According to r2SCAN+rVV10 with HSE06 band edges, orthorhombic Gd<sub>3</sub>NbO<sub>7</sub>(010) with a cubic LuPd(100) overlayer (remark: this method failed a lab check: a barrier's change between two metals on one substrate; 4f levels left out) has an n-type Schottky barrier of 0.67 eV and a p-type Schottky barrier of 3.59 eV.
According to r2SCAN with HSE06 band edges, a Co substitutional on Zn (Co<sub>Zn</sub>) in double perovskite Ba<sub>2</sub>ZnMoO<sub>6</sub> (remark: further charges may be stable) has a trap level E<sub>t</sub> − E<sub>v</sub> (0/-) of 3.05 eV and a trap depth E<sub>c</sub> − E<sub>t</sub> (0/-) of 0.58 eV.
According to r2SCAN meta-GGA, hexagonal LiLaTl [#187] has a net magnetic moment μ of 0.08 μB per atom.
According to r2SCAN meta-GGA, a neutral O monovacancy (V<sub>O</sub>) in monoclinic CuPdP<sub>2</sub>O<sub>7</sub> [#15] (site 8f at 0.12 0.16 0.4, O-rich) has an energy of formation of 3.34 eV.
According to r2SCAN meta-GGA, ZnAlInTiO6 [R3] has a hole effective mass (harmonic mean over directions) of 1.729 m_e, a highest Γ-point phonon frequency of the simulation cell of 697.6 cm⁻¹ and a ΔH<sub>mix</sub> relative to ZnIn<sub>2</sub>TiO<sub>6</sub> (R3) and ZnAl<sub>2</sub>TiO<sub>6</sub> (R3) of 28.89 meV atom⁻¹.
According to HSE06 hybrid DFT, orthorhombic Zr<sub>6</sub>TaSbO<sub>17</sub> [#46] has a calculated direct band gap of 4.31 eV.
According to r2SCAN meta-GGA, the complex formed by a Ga substitutional on Sn and a N substitutional on O (Ga<sub>Sn</sub>–N<sub>O</sub>) in rutile SnO<sub>2</sub> (remark: Ga_Sn–N_O(+3) has rearranged away from the named sites; N_O(+4) may not be converged; the host may rearrange around N_O(+4)) has an E<sub>bind</sub> (Ga<sub>Sn</sub>[-] + N<sub>O</sub>[4+] → (Ga<sub>Sn</sub>-N<sub>O</sub>)[3+], positive means attraction) of 3.84 eV.
According to r2SCAN with HSE06 band edges, F on O's site in Sc4In2O9 [P-3c1] (site 6f at 0.31 0 0.25, in the growth that favours it most) has a formation energy for E<sub>F</sub> in the middle of the band gap of -0.12 eV.
According to r2SCAN+rVV10, monoclinic Ba<sub>3</sub>Sr<sub>2</sub>CaPd<sub>3</sub>Ag<sub>3</sub> [#5] (+2% biaxial strain in the (100) plane) has an atomic volume of 30.6 Å³ per atom.
At the a hybrid's calculation of manganese's light (HSE06 ΔSCF on r2SCAN+U's structure, scaled to measurement) level, Ca2TiO4 [Pbam] shows an E<sub>em</sub>(Mn²⁺) of 1.384 eV.
At the HSE06 hybrid DFT level, the complex formed by a F substitutional on O and a Si substitutional on Zn (F<sub>O</sub>–Si<sub>Zn</sub>) in wurtzite ZnO shows an E<sub>bind</sub> (F<sub>O</sub>[+] + Si<sub>Zn</sub>[2+] → (F<sub>O</sub>-Si<sub>Zn</sub>)[3+], positive means attraction) of -1.40 eV.
According to r2SCAN meta-GGA, monoclinic Mg<sub>3</sub>CdO<sub>2</sub>S<sub>2</sub> [#5] (on the lattice of Mg3ZnO2S2) has a calculated E<sub>gap</sub> of 2.58 eV.
At the r2SCAN+rVV10 level, triclinic C<sub>26</sub>H<sub>18</sub>Cl<sub>6</sub>N<sub>2</sub>O<sub>2</sub> [#2] shows an atomic volume of 11.6 Å³ per atom.
At the HSE06 hybrid DFT level, the (010) surface of Y2Se3 [C2/c] (18.0 Å film) shows an average distance from each atom to its closest neighbor of 2.774 angstrom, a vertical distance between the film's topmost and bottommost nuclei of 16.13 angstrom and a closest atom–atom distance of 2.681 angstrom.
At the r2SCAN+rVV10 shifted to the HSE06 gap level, monoclinic KYGeSe<sub>4</sub> [#4] shows a calculated absorption onset relative to the band gap of 0.13 eV, an optical absorption edge at 10 μm⁻¹ (direct transitions only) of 3.23 eV, a 589 nm absorption coefficient due to k-conserving transitions of 0.00 per μm and a theoretical maximum power conversion efficiency of a 0.5 μm thick solar cell from direct absorption of 8.5 %.
According to r2SCAN+SOC, Zn3(AsO4)2 [P21/c] has a magnitude of the valence-band spin splitting of 0.00 meV, a linear-in-k valence-band spin-splitting parameter of 0.00 eV Å, a spin splitting of the conduction band of 0.00 meV and a conduction-band spin-splitting constant α of 0.00 eV Å.
According to HSE06 hybrid DFT, monoclinic Cs<sub>4</sub>TiVF<sub>10</sub> [#12] (on the lattice of Rb4TiVF10) has a net magnetic moment μ of 0.19 μB per atom.
As measured, CdIn2Te4 (I-4) has a smallest direct gap of 1.25 eV (293 K, unpolarized, optical absorption). At the HSE06+D3 level, defect chalcopyrite CdIn<sub>2</sub>Te<sub>4</sub> shows a calculated direct band gap of 1.72 eV.
According to r2SCAN+SOC, rhombohedral Cu<sub>2</sub>MgSn<sub>3</sub>S<sub>8</sub> [#166] (remark: The undoped crystal's own electrons and holes change the coefficient by 10 μV/K or more up to 10¹⁸ per cm³ at 600 K and up to 10¹⁹ at 900 K, and the second set's often at heavier doping and lower temperature too. Those values, of which some even have their sign reversed, hang on the gap, and on giving electrons and holes the same relaxation time. r2SCAN usually makes a gap too narrow. HSE06 gives these bands a gap of 1.40 eV) has an intrinsic thermopower at 600 K with a scattering rate proportional to the density of states of -545 uV/K and an intrinsic thermopower at 900 K with a scattering rate proportional to the density of states of -359 uV/K.
At the r2SCAN+rVV10 level, orthorhombic Cs<sub>5</sub>AsSe<sub>4</sub>Cl<sub>2</sub> [#38] shows an atomic volume of 41.2 Å³ per atom.
In experiments on Mg2Sn (Fm-3m), the volume is 25.73 Å³/atom (diffraction). According to r2SCAN meta-GGA, anti-cotunnite Mg<sub>2</sub>Sn has an atomic volume of 23.8 Å³ per atom.
At the r2SCAN meta-GGA level, InZr3N5 [C2/m] shows an atomic volume of 13.6 Å³ per atom.
At the r2SCAN meta-GGA level, orthorhombic HfTaMn [#74] shows a bulk modulus B of 130 GPa.
According to r2SCAN meta-GGA, Ti3ZnAl [Cmcm] has a size of the Al NMR quadrupolar coupling C<sub>Q</sub> of 10.8 MHz and a highest nuclear quadrupole resonance frequency of aluminum of 3.24 MHz.